First-principles data

r²SCAN+rVV10 run on Cs2TlCu2Cl7 (space group I4/mmm) finished: energy above hull = 32 meV/atom, cohesive energy = 3.18 eV/atom, states at Fermi level = 0.19 per eV per atom, unenhanced Sommerfeld coefficient = 5.5 mJ/(mol K²), density = 4.51 g/cm³, formation energy with spin-orbit coupling = -1.387 eV/atom
r²SCAN+U run on Ca2ZnFeO6 (space group R-3) finished: energy above hull = 119 meV/atom, states at Fermi level = 0.41 per eV per atom, unenhanced Sommerfeld coefficient = 9.6 mJ/(mol K²), density = 4.56 g/cm³
r2SCAN run on Pd2Au3In3 (space group P-62m) finished: energy above hull = 14 meV/atom, cohesive energy = 3.57 eV/atom, states at Fermi level = 0.20 per eV per atom, unenhanced Sommerfeld coefficient = 3.84 mJ/(mol K²), density = 12.93 g/cm³, formation energy with spin-orbit coupling = -0.361 eV/atom
r2SCAN run on Pd3PtSb2 (space group Cmc21) finished: energy above hull = 15 meV/atom, cohesive energy = 4.27 eV/atom, states at Fermi level = 0.23 per eV per atom, unenhanced Sommerfeld coefficient = 3.24 mJ/(mol K²), density = 11.79 g/cm³, formation energy with spin-orbit coupling = -0.407 eV/atom
r2SCAN run on CaTaIr2Al (space group I-4m2) finished: energy above hull = 5 meV/atom, cohesive energy = 6.31 eV/atom, states at Fermi level = 0.69 per eV per atom, unenhanced Sommerfeld coefficient = 8.10 mJ/(mol K²), density = 10.91 g/cm³, formation energy with spin-orbit coupling = -0.735 eV/atom
r2SCAN run on ZrIrSn (space group P-62m) finished: energy above hull = 18 meV/atom, cohesive energy = 6.17 eV/atom, states at Fermi level = 0.15 per eV per atom, unenhanced Sommerfeld coefficient = 1.05 mJ/(mol K²), density = 11.55 g/cm³, formation energy with spin-orbit coupling = -0.809 eV/atom
r2SCAN run on TaFe4Cu (space group F-43m) finished: energy above hull = 128 meV/atom, cohesive energy = 5.00 eV/atom, states at Fermi level = 1.17 per eV per atom, unenhanced Sommerfeld coefficient = 16.56 mJ/(mol K²), density = 10.34 g/cm³, formation energy with spin-orbit coupling = 0.084 eV/atom
r2SCAN run on SrPd2Al10 (space group Cmcm) finished: energy above hull = 31 meV/atom, cohesive energy = 3.92 eV/atom, states at Fermi level = 0.36 per eV per atom, unenhanced Sommerfeld coefficient = 11.2 mJ/(mol K²), density = 4.27 g/cm³
r2SCAN run on dirhodium phosphide (Rh2P) (space group Fm-3m) finished: energy above hull = 0.0 meV/atom, cohesive energy = 5.60 eV/atom, states at Fermi level = 0.30 per eV per atom, unenhanced Sommerfeld coefficient = 2.13 mJ/(mol K²), density = 9.42 g/cm³; vs experiment: density = 9.13 g/cm³ (cubic)
r²SCAN+rVV10 run on K3Ag2SnCl9 (space group P-3m1) finished: energy above hull = 70 meV/atom, cohesive energy = 3.12 eV/atom, states at Fermi level = 0.03 per eV per atom, unenhanced Sommerfeld coefficient = 1.1 mJ/(mol K²), density = 3.10 g/cm³, formation energy with spin-orbit coupling = -1.489 eV/atom
r2SCAN run on Ba2CoPdN (space group P4/mmm) finished: energy above hull = 60 meV/atom, cohesive energy = 4.04 eV/atom, states at Fermi level = 0.29 per eV per atom, unenhanced Sommerfeld coefficient = 3.35 mJ/(mol K²), density = 6.47 g/cm³
r2SCAN run on HfPd5In2 (space group I4/mmm) finished: energy above hull = 46 meV/atom, cohesive energy = 4.64 eV/atom, states at Fermi level = 0.22 per eV per atom, unenhanced Sommerfeld coefficient = 4.08 mJ/(mol K²), density = 11.76 g/cm³, formation energy with spin-orbit coupling = -0.680 eV/atom
r2SCAN run on ordered CuSb0.5As0.5 (space group Amm2) finished: energy above hull = 95 meV/atom, cohesive energy = 3.21 eV/atom, states at Fermi level = 0.35 per eV per atom, unenhanced Sommerfeld coefficient = 1.68 mJ/(mol K²), density = 6.99 g/cm³, formation energy with spin-orbit coupling = 0.093 eV/atom
r2SCAN run on CrNp2S6 (space group P21/c) finished: energy above hull = 81 meV/atom, cohesive energy = 4.80 eV/atom, states at Fermi level = 0.28 per eV per atom, unenhanced Sommerfeld coefficient = 5.94 mJ/(mol K²), density = 6.55 g/cm³, formation energy with spin-orbit coupling = -1.466 eV/atom
r2SCAN run on Na3Zn2PdO6 (space group C2/m) finished: energy above hull = 18 meV/atom, cohesive energy = 3.63 eV/atom, states at Fermi level = 0.61 per eV per atom, unenhanced Sommerfeld coefficient = 17.2 mJ/(mol K²), density = 5.20 g/cm³
r2SCAN run on V6CoRu5 (space group Immm) finished: energy above hull = 27 meV/atom, cohesive energy = 5.64 eV/atom, states at Fermi level = 0.93 per eV per atom, unenhanced Sommerfeld coefficient = 26.2 mJ/(mol K²), density = 9.10 g/cm³
r2SCAN run on Ti2V3Mn (space group R-3m) finished: energy above hull = 40 meV/atom, cohesive energy = 4.48 eV/atom, states at Fermi level = 1.15 per eV per atom, unenhanced Sommerfeld coefficient = 16.26 mJ/(mol K²), density = 5.94 g/cm³
r2SCAN run on niobium arsenide (NbAs) (space group P-6m2) finished: energy above hull = 6 meV/atom, cohesive energy = 5.44 eV/atom, states at Fermi level = 0.18 per eV per atom, unenhanced Sommerfeld coefficient = 0.84 mJ/(mol K²), density = 7.92 g/cm³; vs experiment: NbAs (I41md): Sommerfeld coefficient = 0.09 mJ/(mol K²) (below 7 K, by thermal relaxation calorimetry, on three single crystals together); NbAs (tetragonal, I41md): density = 7.93 g/cm³
r2SCAN run on Rh6In5Al (space group Cmmm) finished: energy above hull = 35 meV/atom, cohesive energy = 4.61 eV/atom, states at Fermi level = 0.54 per eV per atom, unenhanced Sommerfeld coefficient = 15.2 mJ/(mol K²), density = 10.57 g/cm³
r2SCAN run on Ca2Rh3Si (space group R-3m) finished: energy above hull = 0.0 meV/atom, cohesive energy = 4.93 eV/atom, states at Fermi level = 0.43 per eV per atom, unenhanced Sommerfeld coefficient = 6.12 mJ/(mol K²), density = 6.76 g/cm³
r2SCAN run on LaPd2Ge (space group Pnma) finished: energy above hull = 3 meV/atom, cohesive energy = 4.92 eV/atom, states at Fermi level = 0.40 per eV per atom, unenhanced Sommerfeld coefficient = 3.80 mJ/(mol K²), density = 8.86 g/cm³
r2SCAN run on HfWAl6 (space group P4/mmm) finished: energy above hull = 22 meV/atom, cohesive energy = 4.78 eV/atom, states at Fermi level = 0.32 per eV per atom, unenhanced Sommerfeld coefficient = 6.00 mJ/(mol K²), density = 6.89 g/cm³, formation energy with spin-orbit coupling = -0.289 eV/atom
r2SCAN run on Sc2ZnIn (space group P4/mmm) finished: energy above hull = 4 meV/atom, cohesive energy = 3.46 eV/atom, states at Fermi level = 0.72 per eV per atom, unenhanced Sommerfeld coefficient = 6.76 mJ/(mol K²), density = 5.52 g/cm³
r2SCAN run on Sc6HfS8 (space group Fm-3m) finished: energy above hull = 35 meV/atom, cohesive energy = 5.71 eV/atom, states at Fermi level = 0.48 per eV per atom, unenhanced Sommerfeld coefficient = 16.9 mJ/(mol K²), density = 4.20 g/cm³, formation energy with spin-orbit coupling = -2.095 eV/atom